At the r²SCAN level, MAB phase manganese aluminum boride [Cmmm] shows a mass per unit volume of 5.49 g/cm3, a cohesive energy (E_coh) of 4.88 eV per atom and a density of states at the Fermi energy of 0.36 per eV per atom.
According to revPBE, AgCuAl [F-43m] has an average volume per atom of 17.9 Å3/atom.
According to r²SCAN, LiRuWO6 [R3] has a mass per unit volume of 6.52 g/cm3 and a cohesive energy (E_coh) of 5.45 eV per atom.
According to r2SCAN+rVV10, BiCdO2Cl [I4mm] has a mass per unit volume of 7.33 g/cm3, a ΔE vs. competing phases of 70 meV per atom and a cohesive energy (E_coh) of 3.54 eV per atom.
At the B3LYP level, BaScGeH [P3m1] (lattice parameters set to BaAlGeH values) shows a computed lowest direct bandgap of 2.307 eV.
In experiments on unstrained AuIn2 (Fm-3m), the resistivity is 8 μΩ cm (295 K, quoted from Jan et al.). According to GGA-PBEsol, blue gold (AuIn2) ((001) plane strained biaxially by +0.8%) has a bulk resistivity at room temperature of 7.9 μΩ-cm.
At the r²SCAN level, Tc5ZnGa3Si6 [C2] shows an electronic dielectric constant of 21.68, a lowest zone-center optical phonon frequency of 96 cm^-1 and a wavenumber of the highest vibrational mode at the Brillouin zone center with TO–LO splitting of 475 cm^-1.
At the MACE-MPA-0+D3(BJ) (machine-learned potential) level, a sheet of Li3AuH4O4 [Cm] (1L) shows a cleaving energy of 1.07 J/m2.
As measured, OsSe2 (Pa-3) has a volume of 17.52 Å³/atom (diffraction). At the SCAN level, osmium diselenide [Pnnm] shows an average volume per atom of 18.2 Å3/atom.
As measured, RbN3 (I4/mcm) has a formation enthalpy of -0.42 kJ/mol (298 K). At the GGA-PBEsol level, RbN3 [P4/mmm] shows a formation enthalpy of -0.22 eV per atom.
According to r2SCAN+rVV10, Cs3AuSe [R3c] has an average volume per atom of 52.5 Å3/atom.
According to GGA-PBEsol, hcp Zn [P63/mmc] has a lowest zone-centre optic mode frequency (negative when imaginary) of 82.79 cm^-1.
At the r2SCAN+U level, Li3V2O5 [P-1] shows a mass per unit volume of 3.91 g/cm3 and a ΔE vs. competing phases of 33 meV per atom.
At the r²SCAN level, MgCoGa2 [Pnma] shows a mass per unit volume of 6.14 g/cm3, a ΔE vs. competing phases of -30 meV per atom, a cohesive energy (E_coh) of 3.25 eV per atom and a density of states at the Fermi energy of 0.16 per eV per atom.
According to GGA-PBEsol, ordered Mg0.5Zn0.5Se [R3m] has an ε(0) of 8.8.
According to HSE06, LiTh3AsO5 [R-3m] has a computed energy gap of 2.12 eV.